| Crystal | Space group | Case | experiment | Functional | Remark | Result |
|---|---|---|---|---|---|---|
| tetragonal LaAgOS | P4/nmm, tetragonal | substitutional Er impurity at the La site, under the most favorable growth conditions for the defect | - | r2SCAN with HSE06 band edges | The perfect crystal gains by a distortion that a defect or a carrier set off in another calculation, so it is probably unstable at 0 K, and these numbers are for the undistorted form | formation energy E_f of the defect with charge 0 for a Fermi level at the top of the valence band 0.56 eV |
| NaTiSn(PO4)3 | R3c | - | - | DFT (r2SCAN) | - | distance to the convex hull 4 meV atom⁻¹; E_coh 5.48 eV per atom; density ρ 3.35 g cm⁻³; formation energy with SOC -2.518 eV per atom |
| triclinic Cd(C2H6OS)2(SCN)2 | P-1, triclinic | - | - | r2SCAN+rVV10 | - | elastic constant C44 8.4 GPa; elastic constant C55 6.7 GPa; elastic constant C66 5.2 GPa; elastic constant C14 1.2 GPa; elastic constant C15 -7.3 GPa; elastic constant C16 2.7 GPa |
| orthorhombic VOCl | Pmmn, orthorhombic | structure optimized with r2SCAN+rVV10+U | band gap = 2.0 eV (orthorhombic layered oxyhalide (FeOCl type), optical absorption) | r2SCAN0 | - | calculated band gap 4.39 eV |
| monoclinic PrZrCl7 | Pc, monoclinic | - | - | r2SCAN+rVV10 | - | density ρ 3.19 g cm⁻³; E_hull (compound itself excluded from the hull) 29 meV atom⁻¹ |
| tetragonal NbVPt3Zn | I4/mmm, tetragonal | - | - | DFT (r2SCAN) | - | mean atomic volume 14.8 Å³ per atom |
| monoclinic BaGeS3 | P2_1/c, monoclinic | - | - | DFT (r2SCAN) | - | enthalpy of formation -1.34 eV per atom |
| tetragonal Pb6CdTe7 | I4/mmm, tetragonal | - | - | DFT (r2SCAN) | - | unit-cell parameter a 4.595 Å; cell length c 45.11 Å; density ρ 7.842 g cm⁻³; mean nearest-neighbour distance 3.161 Å |